Ba3Ta2S8 (P2/m, Z = 3, diffraction) by measurement -> volume of the unit cell 977.4 Å³, or 25.06 Å³ per atom
NpSi2 (I41/amd, Z = 4) by measurement -> volume of the unit cell 215.9 Å³, or 18.00 Å³ per atom
C5H5N9 (P-1, Z = 2, 293 K, diffraction) by measurement -> volume of the unit cell 403.8 Å³, or 10.63 Å³ per atom
Li2Cu5Si4O14 (P-1, Z = 1, diffraction) by measurement -> volume of the unit cell 270.4 Å³, or 10.82 Å³ per atom
Cu3Se2 (umangite, tetragonal, P-421m, Z = 2) by measurement -> volume of the unit cell 175.3 Å³, or 17.53 Å³ per atom
Rh2MgO4 (spinel, Fd-3m, Z = 8) by measurement -> volume of the unit cell 620 Å³, or 11.07 Å³ per atom
Gd (P63/mmc, 2 atoms per cell) by measurement -> volume of the unit cell 66.21 Å³, or 33.10 Å³ per atom
C13H16Ru (P212121, Z = 4, 150 K, diffraction) by measurement -> volume of the unit cell 1068 Å³, or 8.90 Å³ per atom
UPb3 (Pm-3m, Z = 1, polycrystal, 295 K, X-ray diffraction) by measurement -> volume of the unit cell 110.1 Å³, or 27.53 Å³ per atom
SrAg6O4 (Pnna, Z = 4, diffraction) by measurement -> volume of the unit cell 721 Å³, or 16.39 Å³ per atom
YbF2 (fluorite, Fm-3m, Z = 4, nearest to 1:2 stoichiometry obtained, may contain some trifluoride) by measurement -> volume of the unit cell 172.8 Å³, or 14.40 Å³ per atom
BaNi2P2O8 (R-3, hexagonal axes, 39 atoms per cell, 173 K, diffraction) by measurement -> volume of the unit cell 467.1 Å³, or 11.98 Å³ per atom